DFT results

Ac₂Al₃Si (space group Pmm2, no. 25)
functional: DFT-r2SCAN
mean Bader charge (Ac): 1.50 e
mean Bader charge (Si): -2.34 e

Fe₂Nb (space group I4/mmm, no. 139)
functional: PBEsol+DMFT
largest lasting moment of a d shell in the paramagnet: 1.398 μB
largest instantaneous moment of a d shell: 2.134 μB

w-AsB, +1% biaxial strain in the (10-10) plane
functional: PET-OMat-S (machine-learned potential)
volume: 14.2 Å³/atom
expt.: unstrained AsB (F-43m): volume = 13.63 Å³/atom (diffraction)

Y₃Fe₄CmO₁₂ (space group Pm, no. 6)
functional: r2SCAN+U shifted to the HSE06 gap
refractive index at 589 nm (along b): 2.25
refractive index at 589 nm (at 6° from a): 2.28
refractive index at 589 nm (nearly perpendicular to the ab plane): 2.30